Crystal & Space group & System & Theory & Remark & Result & experimental value \\
\hline
tetragonal Y5Ir2Zn & I4/mcm & - & DFT-r2SCAN & - & 4d orbital population per Y atom (occupied states) 2.1; yttrium 4d band centre (filled states only, Fermi level at zero) -2.07 eV; 5d orbital population per Ir atom (occupied states) 8.1; iridium 5d band centre (filled states only, Fermi level at zero) -2.79 eV; 3d orbital population per Zn atom (occupied states) 9.9; zinc 3d band centre (filled states only, Fermi level at zero) -7.11 eV & - \\
Ca2GeO4 & I4/mmm & at 16 GPa & PET-MAD-S 1.6 (machine-learned potential) & - & cell volume per atom 11 Å3/atom & Ca2GeO4 (Pnma) at ambient pressure: volume 14.46 Å³/atom (295 K, diffraction) \\
KSnBr2F & P21/m & - & r2SCAN+rVV10 & - & shortest Sn–F distance 2.06 Å; shortest K–F distance 2.69 Å; shortest Sn–Br distance 2.93 Å & - \\
tetragonal In2Ga3Sb5 & I-4m2 & - & DFT-PBEsol & - & lowest Γ-point phonon frequency excluding acoustic modes (imaginary reported as negative) 32.86 cm⁻¹ & - \\
SrLaPd2In4 & Amm2 & - & DFT-r2SCAN & - & real part ε1 of the complex permittivity for 633 nm light 1.4; ε2 at 633 nm 20 & - \\
NaFeO3 & R-3 & - & r2SCAN+U & - & ΔE_hull 78 meV atom⁻¹; D_calc 3.81 g/cm^3 & - \\
Rb3AlO3 & C2/m & holes & r2SCAN+SOC & The holes are so heavy that they may hop rather than move in bands, which the calculation assumes & Seebeck coefficient S at T = 900 K and doping concentration 1e+18 cm⁻³ 872 μV K⁻¹; Seebeck coefficient S at T = 900 K and doping concentration 1e+19 cm⁻³ 673 μV K⁻¹; Seebeck coefficient S at T = 900 K and doping concentration 1e+20 cm⁻³ 475 μV K⁻¹; Seebeck coefficient S at T = 900 K and doping concentration 1e+21 cm⁻³ 276 μV K⁻¹ & - \\
rhombohedral BaPtCuZn & R3m & - & DFT-r2SCAN & - & resistivity × MFP, worst axis 40.4 ×10⁻¹⁶ Ω m² & - \\